When the (11-22) barium zinc oxide surface (space group P3_121) is calculated with r2SCAN, the surface energy is 0.93 J/m2.
We ran r2SCAN on MgLiCuSnSTe3 (space group P1) and found that its median energy of the optical transitions is 4.153 eV.
When Mg incorporated on the Ti sublattice in anatase titanium(IV) oxide (1-in-10 replacement) is calculated with HSE06 (remark: doubtful: the cell isn't fully relaxed), the calculated widest gap near the Fermi level is 2.183 eV, the calculated gap between filled and empty levels is 2.183 eV, the net spin moment of the cell is 2 μB and the largest spin moment on one atom is 0.826 μB. As measured, undoped TiO2 (anatase, I41/amd) has a band gap of 3.2 eV.
When electrons in Ba3MgSb2O9 (space group P63/mmc) is calculated with r2SCAN + SOC, the Seebeck coefficient at 600 K (doping 1e+18 per cm³) is -473 μV/K, the Seebeck coefficient at 600 K (doping 1e+19 per cm³) is -278 μV/K and the Seebeck coefficient at 600 K (doping 1e+20 per cm³) is -111 μV/K.
When holes in CsK(ClO4)2 (space group R-3m) is calculated with HSE06 + SOC (remark: The holes are so heavy that they may hop rather than move in bands, which the calculation assumes), the highest power factor over relaxation time (300 K) is 9.6 ×10¹⁰ W/(m K² s), the highest power factor over relaxation time (600 K) is 9.0 ×10¹⁰ W/(m K² s) and the highest power factor over relaxation time (900 K) is 7.5 ×10¹⁰ W/(m K² s).
We ran r2SCAN with HSE06 band edges on O incorporated on the Sb sublattice in half-Heusler ZrRhSb (in the growth limit that most favours this defect) (remark: further charges may be stable) and found that its formation energy with Fermi level in mid gap is 5.37 eV.
We ran r2SCAN on the (10-11) TmMn6Si6 surface (space group P6/mmm) and found that its surface energy is 1.91 J/m2.
We ran r2SCAN on the (120) aluminium monoxycarbide surface (space group Pna2_1) and found that its surface energy is 1.91 J/m2.
We ran evGW0@PBEsol on Ca3MgS4 (space group Cmmm) and found that its onset of strong absorption (10 per μm) is 5.463 eV, its reflectance at 589 nm is 12.93 %, its refractive index at 589 nm is 2.123, its extinction coefficient at 589 nm is 0.000, its refractive index at 193 nm is 3.064 and its extinction coefficient at 193 nm is 0.986.
We ran r2SCAN+U on NaTlNiF6 (space group P-31c) and found that its shear modulus is 21 GPa and its Young's modulus is 54 GPa.
We ran r2SCAN on TbRhGe2 (space group Immm) and found that its bulk modulus is 123 GPa.
We ran r2SCAN on Yb(IO3)3 (space group P21/c) and found that its electron density of states mass is 26 m_e, its effective density of conduction states at 300 K is 3.4e+21 per cm³, its distance to the next conduction band of its spin is 0.00 eV, its hole mass is 11 m_e, its hole mass within layers is 14 m_e and its hole density of states mass is 6.0 m_e.